{"compound": "MoNbRu4Co2", "space_group": "Pmm2, No. 25", "method": "r2SCAN meta-GGA", "volume [Å³ per atom]": 13.4}
{"compound": "Li2Pb2O5", "space_group": "C2/m, No. 12", "system": "without spin polarization", "method": "r2SCAN meta-GGA", "volume [Å³ per atom]": 13.1}
{"compound": "Gd2CoAl4Si2", "space_group": "I4/mmm, No. 139", "method": "DFT (PBEsol)", "volume [Å³ per atom]": 17.8}
{"compound": "TaNiCu", "space_group": "P-6m2, No. 187", "method": "r2SCAN meta-GGA", "volume [Å³ per atom]": 13.1}
{"compound": "AgBi3Se6", "space_group": "P-1, No. 2", "method": "vdW-DF3-opt1", "volume [Å³ per atom]": 27.0}
{"compound": "Ti3Ru3IrPt2Sn3", "space_group": "Imm2, No. 44", "system": "uniaxially strained by +2.25% along [100]", "method": "r2SCAN meta-GGA", "volume [Å³ per atom]": 15.9}
{"compound": "Ta2NbC2Si", "space_group": "I4mm, No. 107", "method": "r2SCAN meta-GGA", "volume [Å³ per atom]": 14.1}
{"compound": "TaNbAl2", "space_group": "P4/mmm", "method": "r2SCAN meta-GGA", "volume [Å³ per atom]": 16.6}
{"compound": "CoCuSn4", "space_group": "P4/mmm, No. 123", "method": "LAK", "volume [Å³ per atom]": 21.8}
{"compound": "MoPt2-type VPt2", "method": "BLYP", "volume [Å³ per atom]": 15.5, "lab value": "volume = 14.39 Å³/atom (diffraction)"}
{"compound": "Pb3In2Br8", "space_group": "C2/m, No. 12", "method": "r²SCAN+rVV10", "volume [Å³ per atom]": 38.2}
{"compound": "C28H24N2O4S4", "space_group": "P-1", "system": "at 3 GPa", "method": "rVV10", "remark": "doubtful: the cell isn't fully relaxed", "volume [Å³ per atom]": 8.9, "lab value": "C28H24N2O4S4 (P-1) at ambient pressure: volume = 10.78 Å³/atom (296 K, diffraction)"}
{"compound": "BaAu6Sb2", "space_group": "P4/mmm, No. 123", "method": "r2SCAN meta-GGA", "volume [Å³ per atom]": 23.4}
{"compound": "phoenicochroite (Pb2CrO5)", "method": "r²SCAN+rVV10", "volume [Å³ per atom]": 15.7, "lab value": "volume = 16.09 Å³/atom (diffraction)"}
{"compound": "Re2C", "space_group": "P63/mmc, No. 194", "method": "r2SCAN meta-GGA", "volume [Å³ per atom]": 11.5}
{"compound": "stibnite Sb2S3", "space_group": "Pnma", "method": "HSE06+D3", "volume [Å³ per atom]": 23.0, "lab value": "volume = 24.33 Å³/atom (225 K, diffraction)"}
{"compound": "LaYRu2Si2", "space_group": "P4mm, No. 99", "method": "r2SCAN meta-GGA", "volume [Å³ per atom]": 20.4}
{"compound": "ScFe10Si2", "space_group": "Immm, No. 71", "method": "r2SCAN meta-GGA", "volume [Å³ per atom]": 12.5}
{"compound": "SnGe2O6", "space_group": "P42/mnm, No. 136", "method": "r2SCAN meta-GGA", "volume [Å³ per atom]": 10.2}
{"compound": "Cs3RbOBr2", "space_group": "Immm", "method": "AM05", "volume [Å³ per atom]": 39.6}
{"compound": "Tl6PuO12", "space_group": "R-3, No. 148", "method": "r2SCAN meta-GGA", "volume [Å³ per atom]": 14.4}
{"compound": "LiAgGa2Se3Te", "space_group": "P1", "method": "DFT (PBEsol)", "volume [Å³ per atom]": 24.9}
{"compound": "Ag5In", "space_group": "P-62m, No. 189", "method": "r2SCAN meta-GGA", "volume [Å³ per atom]": 17.9}
{"compound": "CsRbOsO4", "space_group": "I-4, No. 82", "system": "I-4 ordering, 78% unlike pairs", "method": "DFT (PBEsol)", "volume [Å³ per atom]": 26.3}